DFT results

r²SCAN run on akimotoite (MgSiO3) (space group R-3) finished: mean linear thermal expansion coefficient at 300 K = 6.089 10⁻⁶/K, thermal expansion coefficient across the c axis at 300 K = 5.278 10⁻⁶/K, thermal expansion coefficient along the c axis at 300 K = 7.711 10⁻⁶/K, mean Grüneisen parameter at 300 K = 1.315, heat capacity at constant pressure at 300 K = 78.50 J/(mol K), entropy at 298.15 K = 51.95 J/(mol K); vs experimental value: linear thermal expansion coefficient 8.13 10⁻⁶/K (298 to 876 K, X-ray cell volumes), linear thermal expansion coefficient 10 10⁻⁶/K (ilmenite, along c, 298 to 876 K), heat capacity 77 J/(mol K) (300 K, smoothed fit to three published calorimetric data sets), standard entropy 54.013 J/(mol K) (akimotoite, 298 K); MgSiO3 (enstatite, Pbca): Grüneisen parameter 1.23 (300 K)
PET-OMAD-S (machine-learned potential) run on tetragonal MgCdSi2P4 (space group I-4) finished: mean linear thermal expansion coefficient at 300 K = 4.993 10⁻⁶/K, mean Grüneisen parameter at 300 K = 0.686, heat capacity at constant pressure at 300 K = 169.60 J/(mol K), entropy at 298.15 K = 202.56 J/(mol K)
PBEsol run on zinc-blende GaN (space group F-43m), at 12 GPa finished: mean linear thermal expansion coefficient at 300 K = 2.521 10⁻⁶/K, mean Grüneisen parameter at 300 K = 0.687, heat capacity at constant pressure at 300 K = 34.10 J/(mol K), entropy at 298.15 K = 31.40 J/(mol K); vs experimental value: GaN (P63mc) at ambient pressure: heat capacity 35.4 J/(mol K) (single crystal, 298 K, DSC), standard entropy 36.4 J/(mol K) (at 298 K, by low-temperature heat-capacity calorimetry); GaN (hexagonal, P63mc) at ambient pressure: linear thermal expansion coefficient 5.59 10⁻⁶/K (used for in-plane mismatch)
PET-OMAD-S (machine-learned potential) run on tetragonal Ca2WSeO8 (space group I-4) finished: mean linear thermal expansion coefficient at 300 K = 15.07 10⁻⁶/K, mean Grüneisen parameter at 300 K = 1.528, heat capacity at constant pressure at 300 K = 229.3 J/(mol K), entropy at 298.15 K = 242.8 J/(mol K)
PBEsol run on rhombohedral Sr2NBr (space group R-3m) finished: mean linear thermal expansion coefficient at 300 K = 16.49 10⁻⁶/K, mean Grüneisen parameter at 300 K = 1.536, heat capacity at constant pressure at 300 K = 95.64 J/(mol K), entropy at 298.15 K = 142.24 J/(mol K)
PET-OMAD-S (machine-learned potential) run on cubic RuSn (space group Pm-3m) finished: mean linear thermal expansion coefficient at 300 K = 10.64 10⁻⁶/K, mean Grüneisen parameter at 300 K = 2.296, heat capacity at constant pressure at 300 K = 48.72 J/(mol K), entropy at 298.15 K = 69.48 J/(mol K)
PBEsol run on cubic ordered Ba0.5Ca0.5 (space group Pm-3m) finished: mean linear thermal expansion coefficient at 300 K = 20.00 10⁻⁶/K, mean Grüneisen parameter at 300 K = 0.851, heat capacity at constant pressure at 300 K = 26.13 J/(mol K), entropy at 298.15 K = 53.99 J/(mol K)
PET-OMAD-S (machine-learned potential) run on cubic NiAu3In8 (space group Pm-3m) finished: mean linear thermal expansion coefficient at 300 K = 17.11 10⁻⁶/K, mean Grüneisen parameter at 300 K = 2.039, heat capacity at constant pressure at 300 K = 301.4 J/(mol K), entropy at 298.15 K = 537.5 J/(mol K)
PBEsol run on cubic ordered RuAl0.25Ga0.75 (space group Im-3m) finished: mean linear thermal expansion coefficient at 300 K = 9.621 10⁻⁶/K, mean Grüneisen parameter at 300 K = 2.224, heat capacity at constant pressure at 300 K = 48.34 J/(mol K), entropy at 298.15 K = 60.88 J/(mol K)
PBEsol run on cubic Co2AlSi3 (space group Pn-3m) finished: mean linear thermal expansion coefficient at 300 K = 8.613 10⁻⁶/K, mean Grüneisen parameter at 300 K = 1.620, heat capacity at constant pressure at 300 K = 132.36 J/(mol K), entropy at 298.15 K = 130.74 J/(mol K)
r²SCAN run on cubic AlLa (space group Pm-3m) finished: mean linear thermal expansion coefficient at 300 K = 10.23 10⁻⁶/K, mean Grüneisen parameter at 300 K = 1.094, heat capacity at constant pressure at 300 K = 48.54 J/(mol K), entropy at 298.15 K = 78.08 J/(mol K)
PET-OMAD-S (machine-learned potential) run on cubic NiPd3Si8 (space group Pm-3m) finished: mean linear thermal expansion coefficient at 300 K = 9.121 10⁻⁶/K, mean Grüneisen parameter at 300 K = 1.504, heat capacity at constant pressure at 300 K = 271.1 J/(mol K), entropy at 298.15 K = 322.3 J/(mol K)
r²SCAN run on B2 RuGa (space group Pm-3m) finished: mean linear thermal expansion coefficient at 300 K = 10.82 10⁻⁶/K, mean Grüneisen parameter at 300 K = 2.499, heat capacity at constant pressure at 300 K = 49.32 J/(mol K), entropy at 298.15 K = 65.60 J/(mol K)
PET-OMAD-S (machine-learned potential) run on rhombohedral AlIrF6 (space group R-3) finished: mean linear thermal expansion coefficient at 300 K = 16.52 10⁻⁶/K, mean Grüneisen parameter at 300 K = 0.688, heat capacity at constant pressure at 300 K = 157.84 J/(mol K), entropy at 298.15 K = 160.40 J/(mol K)
PET-OMAD-S (machine-learned potential) run on fcc Pb finished: mean linear thermal expansion coefficient at 300 K = 31.45 10⁻⁶/K, mean Grüneisen parameter at 300 K = 2.675, heat capacity at constant pressure at 300 K = 26.72 J/(mol K), entropy at 298.15 K = 64.95 J/(mol K); vs experimental value: linear thermal expansion coefficient 30 10⁻⁶/K, Grüneisen parameter 2.73 (fcc), heat capacity 26.9 J/(mol K) (fcc, 293 K), standard entropy 64.81 J/(mol K) (cubic, 298 K)
PBEsol run on rock-salt GaTe finished: mean linear thermal expansion coefficient at 300 K = 21.07 10⁻⁶/K, mean Grüneisen parameter at 300 K = 2.129, heat capacity at constant pressure at 300 K = 51.46 J/(mol K), entropy at 298.15 K = 91.46 J/(mol K); vs experimental value: GaTe (C2/m): heat capacity 11.816 cal/(mol K) (298 K), standard entropy 80.7 J/(mol K) (298 K, low-temperature calorimetry)
PET-OMAD-S (machine-learned potential) run on monoclinic ordered Al0.5Ga1.5O3 (space group Cm) finished: mean linear thermal expansion coefficient at 300 K = 6.759 10⁻⁶/K, mean Grüneisen parameter at 300 K = 1.176, heat capacity at constant pressure at 300 K = 91.25 J/(mol K), entropy at 298.15 K = 83.20 J/(mol K)
PBEsol run on defect chalcopyrite HgAl2Se4 (space group I-4) finished: mean linear thermal expansion coefficient at 300 K = 8.259 10⁻⁶/K, mean Grüneisen parameter at 300 K = 0.600, heat capacity at constant pressure at 300 K = 161.77 J/(mol K), entropy at 298.15 K = 256.20 J/(mol K)
PET-OMAD-S (machine-learned potential) run on cubic Ti4Ir3RhSb4 (space group P-43m) finished: mean linear thermal expansion coefficient at 300 K = 3.760 10⁻⁶/K, mean Grüneisen parameter at 300 K = 0.844, heat capacity at constant pressure at 300 K = 281.5 J/(mol K), entropy at 298.15 K = 392.5 J/(mol K)
PBEsol run on antifluorite Na2S (space group Fm-3m) finished: mean linear thermal expansion coefficient at 300 K = 24.62 10⁻⁶/K, mean Grüneisen parameter at 300 K = 1.311, heat capacity at constant pressure at 300 K = 72.48 J/(mol K), entropy at 298.15 K = 94.92 J/(mol K); vs experimental value: heat capacity 79 J/(mol K) (298 K), standard entropy 96.2 J/(mol K) (298.15 K)
PET-OMAD-S (machine-learned potential) run on tetragonal BaSrCu4O4 (space group I-4m2) finished: mean linear thermal expansion coefficient at 300 K = 17.38 10⁻⁶/K, thermal expansion coefficient across the c axis at 300 K = 57.51 10⁻⁶/K, thermal expansion coefficient along the c axis at 300 K = -62.88 10⁻⁶/K, mean Grüneisen parameter at 300 K = 1.592, heat capacity at constant pressure at 300 K = 219.5 J/(mol K), entropy at 298.15 K = 319.1 J/(mol K)
PBEsol run on ScPd (space group Pm-3m) finished: mean linear thermal expansion coefficient at 300 K = 13.38 10⁻⁶/K, mean Grüneisen parameter at 300 K = 2.163, heat capacity at constant pressure at 300 K = 50.02 J/(mol K), entropy at 298.15 K = 79.66 J/(mol K)
PET-OMAD-S (machine-learned potential) run on B2 MgSc finished: mean linear thermal expansion coefficient at 300 K = 16.15 10⁻⁶/K, mean Grüneisen parameter at 300 K = 1.325, heat capacity at constant pressure at 300 K = 47.70 J/(mol K), entropy at 298.15 K = 63.46 J/(mol K)
PBEsol run on fluorite CdF2 finished: mean linear thermal expansion coefficient at 300 K = 17.45 10⁻⁶/K, mean Grüneisen parameter at 300 K = 2.026, heat capacity at constant pressure at 300 K = 69.33 J/(mol K), entropy at 298.15 K = 82.65 J/(mol K); vs experimental value: linear thermal expansion coefficient 22 10⁻⁶/K (fluorite, single crystal, 295 K), Grüneisen parameter 2.45, heat capacity 66 J/(mol K) (298 K), standard entropy 19 cal/(mol K) (298 K)
PBEsol run on rhombohedral ordered Ba0.75Sr0.25Si2 (space group R32) finished: mean linear thermal expansion coefficient at 300 K = 11.17 10⁻⁶/K, mean Grüneisen parameter at 300 K = 1.274, heat capacity at constant pressure at 300 K = 69.24 J/(mol K), entropy at 298.15 K = 96.30 J/(mol K)
PET-OMAD-S (machine-learned potential) run on FeSi (space group Pm-3m) finished: mean linear thermal expansion coefficient at 300 K = 10.04 10⁻⁶/K, mean Grüneisen parameter at 300 K = 2.103, heat capacity at constant pressure at 300 K = 43.02 J/(mol K), entropy at 298.15 K = 39.22 J/(mol K); vs experimental value: FeSi (P213): linear thermal expansion coefficient 13 10⁻⁶/K (298 K), heat capacity 11.4 cal/(mol K) (298 K), standard entropy 11 cal/(mol K) (298 K)
r²SCAN run on CsCl-type RuAl finished: mean linear thermal expansion coefficient at 300 K = 7.673 10⁻⁶/K, mean Grüneisen parameter at 300 K = 1.816, heat capacity at constant pressure at 300 K = 45.78 J/(mol K), entropy at 298.15 K = 50.18 J/(mol K)
r²SCAN run on A15 Mo3Ge finished: mean linear thermal expansion coefficient at 300 K = 6.388 10⁻⁶/K, mean Grüneisen parameter at 300 K = 1.880, heat capacity at constant pressure at 300 K = 94.56 J/(mol K), entropy at 298.15 K = 114.08 J/(mol K)
PET-OMAD-S (machine-learned potential) run on tetragonal ordered Mg0.5Zn0.5O (space group P-4m2) finished: mean linear thermal expansion coefficient at 300 K = 4.429 10⁻⁶/K, mean Grüneisen parameter at 300 K = 0.633, heat capacity at constant pressure at 300 K = 38.72 J/(mol K), entropy at 298.15 K = 38.22 J/(mol K)
PBEsol run on tetragonal Ga2BiSb (space group P-4m2) finished: mean linear thermal expansion coefficient at 300 K = 6.910 10⁻⁶/K, mean Grüneisen parameter at 300 K = 0.723, heat capacity at constant pressure at 300 K = 96.36 J/(mol K), entropy at 298.15 K = 167.88 J/(mol K)
PBEsol run on B2 YZn, at 0.5 GPa finished: mean linear thermal expansion coefficient at 300 K = 11.76 10⁻⁶/K, mean Grüneisen parameter at 300 K = 1.248, heat capacity at constant pressure at 300 K = 50.56 J/(mol K), entropy at 298.15 K = 83.52 J/(mol K)
PET-OMAD-S (machine-learned potential) run on tetragonal CdSiP2 (space group I-42d) finished: mean linear thermal expansion coefficient at 300 K = 2.106 10⁻⁶/K, mean Grüneisen parameter at 300 K = 0.303, heat capacity at constant pressure at 300 K = 85.64 J/(mol K), entropy at 298.15 K = 109.36 J/(mol K); vs experimental value: linear thermal expansion coefficient 0 10⁻⁶/K (along c, 300 to 570 K), standard entropy 122.2 J/(mol K)